With r²SCAN, we obtain for PrNi4Cd in F-43m a shear modulus of 54.6 GPa, a Young's modulus of 144 GPa, a Poisson ratio of 0.32, a density of 9.09 g/cm³, a hydrostatic bulk modulus of 133 GPa and a universal anisotropy index of 0.10.

Calculations on FeV2Se4 in Cm with r²SCAN yield a shear modulus of 44.0 GPa, a Young's modulus of 109 GPa, a Poisson ratio of 0.23, a density of 5.85 g/cm³, a hydrostatic bulk modulus of 67.4 GPa and a universal anisotropy index of 0.11.

With r²SCAN, we obtain for Ti3GaC2 in P63/mmc a shear modulus of 137 GPa and a Young's modulus of 325 GPa.

With r²SCAN+rVV10, we obtain for KLiCeS3 in P2_1/m a shear modulus of 17.7 GPa, a Young's modulus of 44.3 GPa, a Poisson ratio of 0.25, a density of 3.07 g/cm³, a hydrostatic bulk modulus of 27.6 GPa and a universal anisotropy index of 1.2.

Calculations on Li2PdSb in F-43m with r²SCAN yield a shear modulus of 31.7 GPa, a Young's modulus of 83.0 GPa, a Poisson ratio of 0.31, a density of 6.30 g/cm³, a hydrostatic bulk modulus of 73.2 GPa and a universal anisotropy index of 3.6.

Calculations on KCo2Se2 in I4/mmm with GGA-PBEsol yield a shear modulus of 29 GPa and a Young's modulus of 72 GPa.

Experimentally, InP (F-43m) has a shear modulus of 34.3 GPa (isotropic average of measured elastic constants) and a Young's modulus of 89 GPa. Calculations on rock-salt indium(III) phosphide in Fm-3m with r²SCAN yield a shear modulus of 43 GPa and a Young's modulus of 109 GPa.

Experimentally, K2NaInP2 (phase not stated) has a density of 2.813 g/cm³ (orthorhombic, X-ray density). Calculations on K2NaInP2 in Ibam with r²SCAN+rVV10 yield a shear modulus of 16.3 GPa, a Young's modulus of 40.9 GPa, a Poisson ratio of 0.26, a density of 2.86 g/cm³, a hydrostatic bulk modulus of 28.1 GPa and a universal anisotropy index of 0.46.

With r²SCAN, we obtain for Zr6ZnTe2 in P-62m a shear modulus of 55.4 GPa, a Young's modulus of 143 GPa, a Poisson ratio of 0.29, a density of 7.34 g/cm³, a hydrostatic bulk modulus of 114 GPa and a universal anisotropy index of 0.05.

With r²SCAN, we obtain for Pd8CuAl2 in C2/m a shear modulus of 49.1 GPa, a Young's modulus of 134 GPa, a Poisson ratio of 0.37, a density of 10.2 g/cm³, a hydrostatic bulk modulus of 172 GPa and a universal anisotropy index of 1.7.

Calculations on Na2LiSb in P6_3/mmc with r²SCAN+rVV10 yield a shear modulus of 19 GPa and a Young's modulus of 46 GPa.

With r²SCAN, we obtain for V2CrFe in P4/mmm a shear modulus of 96.2 GPa, a Young's modulus of 225 GPa, a Poisson ratio of 0.17, a density of 6.87 g/cm³, a hydrostatic bulk modulus of 114 GPa and a universal anisotropy index of 0.16.

Calculations on LiCa2NiN2 in Pmmm with r²SCAN yield a shear modulus of 47 GPa and a Young's modulus of 119 GPa.

Calculations on Hg2OS in I-42d with r²SCAN yield a shear modulus of 8 GPa and a Young's modulus of 22 GPa.

With r²SCAN+rVV10, we obtain for SrCuSbSe3 in P21/m a shear modulus of 26.2 GPa, a Young's modulus of 66.6 GPa, a Poisson ratio of 0.27, a density of 5.58 g/cm³, a hydrostatic bulk modulus of 48.2 GPa and a universal anisotropy index of 0.69.

With r²SCAN, we obtain for HfZrN2 in I4_1/amd a shear modulus of 165 GPa and a Young's modulus of 412 GPa.